First-principles data

| Crystal | Symmetry | Functional | Isochoric heat capacity (50 K) [J/(mol K)] | Isochoric heat capacity (100 K) [J/(mol K)] | Isochoric heat capacity (200 K) [J/(mol K)] | Isochoric heat capacity (298 K) [J/(mol K)] | Isochoric heat capacity (600 K) [J/(mol K)] | Isochoric heat capacity (1000 K) [J/(mol K)] | experiment |
|---|---|---|---|---|---|---|---|---|---|
| MgV₂O₄ | #88 | r2SCAN+U | 7.7 | 35.0 | 94.5 | 127.4 | 160.3 | 169.4 | - |
| Na₆CoSe₄ | #186 | r2SCAN | 100 | 196 | 250 | 263 | 272 | 273 | - |
| K₄Na₂TeO₆ | #14 | r2SCAN | 61 | 142 | 233 | 273 | 309 | 318 | - |
| AgAlGeSe₄ | #82 | r2SCAN+rVV10 | 63.0 | 111.3 | 150.5 | 162.4 | 171.5 | 173.6 | - |
| Nd₃CuGeS₇ | #173 | r2SCAN | 74 | 166 | 247 | 272 | 293 | 296 | - |
| PbB₂O₃F₂ | #157 | r2SCAN | 24.0 | 51.2 | 91.2 | 121.6 | 168.8 | 187.2 | - |
| SrNH | #62 | r2SCAN | 13.2 | 28.8 | 45.6 | 54.0 | 62.7 | 66.6 | - |
| In₄Se₃ | #58 | r2SCAN+rVV10 | 89.6 | 139.3 | 163.8 | 169.4 | 173.6 | 174.3 | heat capacity = 178.2 J/(mol K) (polycrystal, 323 K, differential scanning calorimetry) |
| Sr₃CaMn₂O₅S₂ | #119 | r2SCAN | 55 | 142 | 238 | 276 | 311 | 318 | - |
| β-InSe | #194 | r2SCAN+rVV10 | 21.0 | 36.4 | 45.6 | 47.8 | 49.4 | 49.8 | heat capacity = 49.42 J/(mol K) (298.15 K, adiabatic calorimetry) |
| Mg₃Ni₅O₈ | #166 | r2SCAN+U | 18 | 96 | 242 | 312 | 374 | 390 | - |
| SrSn₂Cl₆·5H₂O | #15 | r2SCAN+rVV10 | 127 | 245 | 358 | 408 | 468 | 506 | - |